Calculated properties

Crystal & Space group & Case & Method & Remark & Result & experiment \\
\hline
zinc-blende ZnS & F-43m & -2% biaxial strain in the (001) plane & DFT-PBEsol & - & isotropic aggregate VS 2.818 km s⁻¹; θD from the mean sound velocity 353.3 K & unstrained ZnS (sphalerite, F-43m): transverse speed of sound = 2.56 km/s; unstrained ZnS (zincblende, F-43m): Debye temperature = 315 K \\
B2NP & P3m1 & - & DFT-PBEsol & - & bulk modulus 223 GPa & - \\
antifluorite beryllium carbide & - & -1.6% biaxial strain parallel to (001) & DFT-PBEsol & - & volume per atom 6.5 A^3/atom & unstrained Be2C (Fm-3m): volume = 6.77 Å³/atom (diffraction) \\
BaBiTeS2 & Cmce, orthorhombic & - & r2SCAN+rVV10 & - & magnetization M 0.00 μB/atom & - \\
InSn2Br5 & I4/mcm, tetragonal & - & HSEsol & - & volume per atom 30.1 A^3/atom & - \\
GaInN2 & R3m, rhombohedral & - & DFT-PBEsol & - & calculated bandgap 0.19 eV & In0.5Ga0.5N (alloy, wurtzite, P63mc): band gap = 1.75 eV (film, 295 K, optical absorption) \\
Be-doped GaSb (10^19.8 cm⁻³) grown at 695 °C with an anion share of 0.9 & - & - & VASP (PBEsol with hybrid band edges) & - & common logarithm of the number of holes per cubic centimeter 19.80; acceptor level measured from the valence-band edge 0.0101 eV; solute supersaturation Δμ -0.142 eV & - \\
γ-titanium aluminide & - & at 2 GPa & DFT-PBE & - & density of states within about 0.2 eV of the Fermi energy 0.900 states/eV per atom; mean magnitude of the group velocity on the Fermi surface 3.714 10⁵ m/s & - \\
SrNi(CN)4 & C2/m, monoclinic & - & DFT-r2SCAN & - & volume per atom 17.7 A^3/atom & - \\
SiC3 & Imm2, orthorhombic & - & WC & doubtful: it includes the strain energy of another functional's geometry & mixing energy relative to Si and C in the P63/mmc structure 335.9 meV/atom & - \\
ScC2 & P6/mmm, hexagonal & lattice parameters set to ScB2 values & r2SCAN+D3(BJ) & - & product of resistivity and electron mean free path in the ab plane 5.033 10⁻¹⁶ Ω m²; ρλ along the c-axis 9.728 10⁻¹⁶ Ω m² & - \\
ditantalum silicide & I4/mcm, tetragonal & at 12 GPa & DFT-PBEsol & - & calculated bandgap 0.00 eV & Ta2Si (I4/mcm) at ambient pressure: band gap = 0 eV (metallic, no gap) \\
KOs2O5(OH) & Cc, monoclinic & - & r2SCAN+rVV10 & - & calculated bandgap 0.30 eV & - \\
BaPbV2O6 & I4mm & - & DFT-r2SCAN & - & calculated smallest direct band-gap energy Eg,dir 0.97 eV & - \\
Hg3ZnSe4 & I-42m, tetragonal & - & DFT-HSE06 & - & calculated smallest direct band-gap energy Eg,dir 0.39 eV & - \\
Al4PAsSb2 & I-42m, tetragonal & - & DFT-PBEsol & - & CBM effective mass 0.17 m_0 & - \\